Ti3SnN [Pm-3m], double counting: fixed, bands: r2scan, kelvin: 600 by r2SCAN+DMFT at 600 K with a fixed double counting => magnetic-ion contribution to the states at the poorer edge of the DMFT gap (0 if there is no gap or a wide band sets it) 0.00 %
CaBiO3 [R3], (0001) surface by DFT-r2SCAN (remark: may be polar) => γ_surf 0.85 J m-2
Sr3MoO6 [R-3], temp. 600 K by DFT-r2SCAN => phonon frequency below which 50% of the heat is carried 47 cm⁻¹, phonon frequency below which 90% of the heat is carried 128 cm⁻¹
Hf2Au [I4/mmm], neutral Au vacancy, Au-rich by DFT-r2SCAN => formation energy without structural relaxation 2.42 eV
Ga3Al2P3S3 [Pmm2], Mg on Ga's site, site 2h at 0.5 0.17 0.49 by r2SCAN with HSE06 band edges => (0/-) thermodynamic transition level above the valence band edge 0.14 eV, (0/-) thermodynamic transition level below the conduction band edge 2.53 eV
MoCoGe4 (0 1 0) [Pmc2_1], 16.1 Å thick layer by HISS => calculated band-gap energy 0.00 eV
C32H36FeN4 [P-1] by r2SCAN+rVV10 => mean atomic volume 8.3 Å3/atom
Tl2Ga4O9 [P6_3/mcm] by DFT-HSE06 => calculated band-gap energy 2.14 eV
Ti3Zn [I4/mmm] by DFT-r2SCAN => average Bader charge of Ti 0.49 e, average Bader charge of Zn -1.46 e
KTl2CeOF5 [I4mm] by r2SCAN shifted to the HSE06 gap => refractive index at 589 nm (E ⊥ c) 1.66, nc(589 nm) 1.75
Ca2Ru2Ga [Immm] by DFT-r2SCAN => average interband ε₂ between 800 and 2500 nm 18
delafossite AgScO2 [R-3m] by HISS => mean atomic volume 13.8 Å3/atom
ordered PbCdS1.5Se0.5 [R-3m] by DFT (LDA) => mean atomic volume 22.5 Å3/atom
cubic Sc2O3 [Ia-3], Zr on Sc's site next to interstitial H by DFT-HSE06 => metastable (-/2-) thermodynamic transition level above the valence band edge 5.37 eV, metastable (-/2-) thermodynamic transition level below the conduction band edge 0.33 eV
4H-tin(IV) sulfide by r2SCAN+D3(BJ) (remark: without LO-TO splitting) => highest-frequency Γ mode without LO–TO splitting 364 cm⁻¹; vs observed: SnS2 (P-3m1): highest zone-centre phonon 339 cm⁻¹ (single crystal, room-temperature far-infrared reflectivity)
Y2RuPt (0 0 1) [P4/mmm], outermost layer a half layer of Pt, subsurface Y by DFT-r2SCAN => perpendicular relaxation of the outermost platinum atoms away from the slab's central plane -0.31 angstrom
SrCu3Se3 [R-3] by DFT-r2SCAN => real part of the relative permittivity at 633 nm 4.9, imaginary permittivity ε″ at 633 nm 1.1
SrPd2Al3 [P6/mmm] by DFT-HSE06 => minimum optical phonon frequency ω_min at the Γ point (imaginary modes negative) 94.37 cm⁻¹
NbVReMoB4 [Amm2], +1% biaxial strain in the (100) plane, other dimensions held by DFT-PBEsol => N(E) within ~0.4 eV of EF 0.449 states/eV per atom, ΔE vs. the undeformed cell 4.511 meV/atom, half-trace of the in-plane stress tensor (compression negative) 7.146 GPa
2H delafossite silver aluminum oxide by DFT-r2SCAN => static dielectric constant ε0 10.0
CoRuIr3 [C2/m], 99Ru Mössbauer spectrum by DFT-r2SCAN => Ru IS vs. Ru metal -0.13 mm/s, eQV_zz(Ru) 0.07 mm/s, principal component of the electric field gradient at the ruthenium site 0.85 ×10²¹ V/m², quadrupole asymmetry parameter for ruthenium 0.54
Sr2Ir4GeAs3 [P-4m2] by DFT-r2SCAN => unscreened plasma energy of the conduction electrons 3.56 eV, smallest eigenvalue of the unscreened plasma frequency tensor 1.90 eV, ħω of the lowest plasmon 17.25 eV, plasmonic FOM (−Re ε/Im ε) at 633 nm 0.24, opaque-surface solar absorptance α_sol 44 %, T_vis of a 10 nm film 36 %
ordered CuIn0.5Al0.5S2 [I-4] by DFT-HSE06 => length of lattice vector a 5.446 angstrom, cell parameter along the c axis 10.83 angstrom, calculated density 4.107 g cm⁻³, mean distance to the closest neighbouring atom 2.312 angstrom, average distance from S to its 4 nearest neighbors 2.356 angstrom
YAgGa5 [P4/mmm] by DFT-r2SCAN => shear modulus of elasticity 27.5 GPa, modulus of elasticity in tension 73.3 GPa, Poisson's ratio ν 0.33, calculated density 6.68 g cm⁻³, B 72.1 GPa, universal elastic anisotropy (AU) 0.46
C22H24Cl2Cu2F2N4O12 [P-1] by r2SCAN+rVV10 => nearest-neighbour H–O distance 0.98 angstrom, nearest-neighbour H–C distance 1.09 angstrom, nearest-neighbour N–C distance 1.28 angstrom, nearest-neighbour C–O distance 1.31 angstrom, nearest-neighbour C–F distance 1.36 angstrom, nearest-neighbour spacing d(C–C) 1.38 angstrom
Na2Co3Cl8 [R-3m] by r2SCAN+U shifted to the HSE06 gap => direct absorption onset at α = 1 μm⁻¹ 4.60 eV, calculated energy difference ΔE (absorption onset minus band gap) 0.28 eV, direct absorption onset at α = 10 μm⁻¹ 5.31 eV, α_dir(589 nm) 0.00 per μm, photovoltaic efficiency limit of a 0.5 μm film from direct optical transitions 0.0 %
Ti2NbRu3 [P4/mmm] by DFT-r2SCAN => absorption cross section per unit volume of a small sphere in water from 400 to 700 nm 6.6 μm²/μm³, absorption cross section per unit volume of a small sphere in water from 700 to 1350 nm 3.9 μm²/μm³
AlZn2SbSO5 [P1] by MACE-MPA-0+D3(BJ) (machine-learned potential) => bulk modulus B 135 GPa
Sc4Zn3Al [R-3m] by DFT-r2SCAN => ωp 3.52 eV, rms electron group velocity at EF 3.53 ×10⁵ m/s, electrical resistivity times electron MFP 15.8 ×10⁻¹⁶ Ω m², ωp,min 3.50 eV, Drude plasma energy (maximum over directions) 3.55 eV, resistivity scaling figure of merit ρλ for the best axis 15.7 ×10⁻¹⁶ Ω m²
Na3Sc2PuSe6 [C2/m] by DFT-r2SCAN => calculated Eg (direct) 0.95 eV, calculated Eg^SOC 0.80 eV
CeMnON [Pmc2_1] by DFT-HSE06 => calculated band-gap energy 1.29 eV
Ga0.933Ru0.067As [F-43m], random alloy by DFT-r2SCAN => mixing energy per atom (ΔE_mix) 30.4 meV/atom, interaction parameter of mixing Ω_mix 0.978 eV per shared site, net spin moment ms 0.00 μB per atom, calculated density 5.39 g cm⁻³, relative volume of mixing ΔV_mix/V_Vegard 0.3 %